DFT results

| formula | space group | system | functional | remark | result | measured |
|---|---|---|---|---|---|---|
| Tl5Te3 | No. 140 | - | r2SCAN+rVV10 | - | volume 31.7 A^3/atom | volume = 31.37 Å³/atom (diffraction) |
| MnFeCo6Ga4 | No. 65 | 1 + 1 superlattice | PET-OMat-S (machine-learned potential) | - | VRH shear modulus G 75.76 GPa; E_Hill 197.4 GPa; Poisson's ratio (Voigt–Reuss–Hill average) 0.303; isotropic aggregate VP 5.558 km/s; transverse elastic wave velocity in the polycrystal 2.955 km/s; Debye temperature from elastic wave velocities 431.1 K | - |
| RhCu2In | No. 119 | - | DFT (r2SCAN) | - | crystal density 10.06 g/cm3; mean nearest-neighbour (NN) spacing 2.694 Å; unit-cell parameter a 3.928 Å; lattice parameter c 7.374 Å; mean bond length between the Cu site and its 12 nearest neighbours 2.722 Å | - |
| MgZn3 | No. 194 | - | DFT (r2SCAN) | - | reflectance at 450 nm 84 %; reflectance at 550 nm 83 %; reflectance at 633 nm 84 %; reflectance at 650 nm 84 % | - |
| HgSbF6 | No. 132 | - | r2SCAN shifted to the HSE06 gap | - | direct absorption edge (α = 10 μm⁻¹) 1.56 eV; η_max of an ideal 0.5 μm thick solar cell (direct transitions only) 15.7 % | - |
| Cd8Te7Se | No. 216 | lithium incorporated on the cadmium sublattice (Li_Cd), site 16e at 0.62 0.62 0.62 | hybrid DFT (HSE06) | - | (-1/0) thermodynamic transition level above the valence band edge 0.08 eV; (-1/0) thermodynamic transition level below the conduction band edge 1.32 eV | - |
| AgIn12Sn6 | No. 148 | 119Sn Mössbauer parameters | DFT (r2SCAN) | - | δIS (Sn, rel. to CaSnO3 or SnO2) 2.84 mm/s; Sn Mössbauer ΔEQ -0.23 mm/s; electric field gradient Vzz at Sn 2.73 ×10²¹ V/m²; asymmetry parameter of the electric field gradient at Sn 0.45 | - |
| Na2Mg3Cl8 | No. 166 | - | DFT (r2SCAN) | - | energy above the ground-state hull 1 meV atom⁻¹; cohesive energy 3.50 eV per atom; crystal density 2.19 g/cm3 | - |
| PuB2C | No. 166 | - | DFT (r2SCAN) | - | volume 11.5 A^3/atom | - |
| Hf2Mn4Al3 | No. 164 | spins ferromagnetic | WC | - | ΔEf -0.25 eV per atom | - |
| Ag3InAl2Se6 | No. 82 | p-type transport | HSE06 + SOC | - | peak relaxation-time-normalized power factor at room temperature 6.7 ×10¹⁰ W/(m K² s); peak relaxation-time-normalized power factor at 600 K 16 ×10¹⁰ W/(m K² s); peak relaxation-time-normalized power factor at 900 K 22 ×10¹⁰ W/(m K² s) | - |
| LaSb3O9 | Cmcm | W on Sb's site, site 8f at 0 0.38 0.59 | r2SCAN with HSE06 band edges | further charges may be stable | unpaired electron count at charge +1 0.00; unpaired electron count at charge 0 1 | - |
| TaNbMn | No. 107 | - | DFT (r2SCAN) | - | Bader partial charge averaged over Ta sites 0.28 e; Bader partial charge averaged over Nb sites 0.45 e; Bader partial charge averaged over Mn sites -0.72 e | - |
| LaTiRuO6 | P312 | - | DFT (r2SCAN) | - | stabilisation energy of the lowest-energy order found (collinear or non-collinear) with respect to the candidate's own magnetic order 1.3 meV per magnetic atom; stabilisation energy of non-collinear magnetic order at fixed crystal structure 0.0 meV per magnetic atom; energy lowering from the most stable collinear to a non-collinear spin structure 0.0 meV per magnetic atom; stabilisation energy of non-coplanar magnetic order with respect to the lowest-energy planar or collinear order 0.0 meV per magnetic atom; energy gain of the most stable spin configuration, collinear or otherwise, over ferromagnetic alignment 9 meV per magnetic atom; magnetization allowing for noncollinear spins 0.00 T | - |
| Hf2InN | No. 194 | +3% biaxial strain in the (11-20) plane, other dimensions held | hybrid DFT (HSE06) | - | lowest zone-center optical phonon frequency (negative if imaginary) 45.05 cm⁻¹ | - |
| CuNi2O4 | Fd-3m | (310) surface | DFT (r2SCAN) | - | surface energy γ 1.34 J m-2 | - |